Simulation summary

B2 TiRu
functional: r²SCAN
mean atomic volume: 14.5 Å³ per atom
observed: volume = 14.42 Å³/atom (diffraction)

RuRh3 (space group P63/mmc)
functional: r²SCAN+SOC
mean atomic volume: 13.7 Å³ per atom

Mg2Fe2Se5 (space group P2_1/m)
functional: r²SCAN+rVV10
mean atomic volume: 22.3 Å³ per atom

C13H21BrN2O (space group P-1)
functional: r²SCAN+rVV10
mean atomic volume: 8.9 Å³ per atom

C6H4ClIO (space group P2_1/c)
functional: r²SCAN+rVV10
mean atomic volume: 13.5 Å³ per atom
observed: volume = 13.91 Å³/atom (150 K, diffraction)

Zr5Sb4 (space group P63/mcm), -1% biaxial strain in the (11-20) plane
functional: r²SCAN
mean atomic volume: 22.0 Å³ per atom

Y6TeO12 (space group R-3)
functional: r²SCAN
mean atomic volume: 13.6 Å³ per atom

Hg3S2Se (space group P-4m2)
functional: r²SCAN
mean atomic volume: 27.2 Å³ per atom

Ba6Mo5O20(AsO4) (space group P-1)
functional: r²SCAN
mean atomic volume: 16.7 Å³ per atom

PuGa4 (space group Imma)
functional: r²SCAN
mean atomic volume: 18.9 Å³ per atom

Cu4Hg8PdGa3S16 (space group I-4)
functional: r²SCAN
mean atomic volume: 22.0 Å³ per atom

B1 CdSe
functional: HSEsol
mean atomic volume: 22.1 Å³ per atom
observed: CdSe (P63mc): volume = 28.05 Å³/atom (diffraction)

Nb11W (space group Immm)
functional: r²SCAN
mean atomic volume: 17.8 Å³ per atom

Mn3PtAs (space group P-4m2)
functional: r²SCAN
mean atomic volume: 19.6 Å³ per atom

ZnMnCr4S8 (space group F-43m)
functional: r²SCAN
mean atomic volume: 18.1 Å³ per atom

V3WIr6 (space group P21/m)
functional: r²SCAN
mean atomic volume: 14.0 Å³ per atom

Sc11Mg9Ni4 (space group Cmmm)
functional: r²SCAN
mean atomic volume: 20.7 Å³ per atom

CaVCrB6 (space group Imm2), (001)-plane biaxial strain: -1.6%
functional: HSE12s
mean atomic volume: 9.0 Å³ per atom

MgSiAsP (space group I2_12_12_1), (1,1) superlattice
functional: GGA-PBEsol
mean atomic volume: 22.0 Å³ per atom

HfH2Te (space group R3m)
functional: r²SCAN
mean atomic volume: 13.8 Å³ per atom

Ca6AsN2I3 (space group C2/m)
functional: r²SCAN+rVV10
mean atomic volume: 24.9 Å³ per atom

Sr5Se2S2Te (space group Immm)
functional: PET-OMat-S (machine-learned potential)
mean atomic volume: 31.3 Å³ per atom

V11Ni (space group Immm)
functional: HSE
mean atomic volume: 12.8 Å³ per atom

ScInN2 (space group Pmm2), (3,3) superlattice
functional: SevenNet-0 (machine-learned potential)
mean atomic volume: 15.4 Å³ per atom

CdGaSbS (space group Pmn21)
functional: r²SCAN+rVV10
mean atomic volume: 26.6 Å³ per atom

Y3SnSe2 (space group Immm)
functional: r²SCAN+rVV10
mean atomic volume: 25.9 Å³ per atom

La3BiO2 (space group I4/mmm)
functional: r²SCAN+rVV10
mean atomic volume: 23.6 Å³ per atom

Ca3FeN3 (space group P6_3/m)
functional: r²SCAN
mean atomic volume: 15.8 Å³ per atom

Ni2MnF6 (space group P-31m)
functional: r²SCAN+U
mean atomic volume: 11.7 Å³ per atom

Sb1.5Bi0.5MgO6 (space group P4_2/mnm), chemically disordered alloy
functional: r²SCAN
mean atomic volume: 11.6 Å³ per atom

CsCu2Sc3Se6 (space group C2/m)
functional: r²SCAN
mean atomic volume: 24.4 Å³ per atom

BaTi4O9 (space group Pmmn)
functional: GGA-PBEsol
mean atomic volume: 12.3 Å³ per atom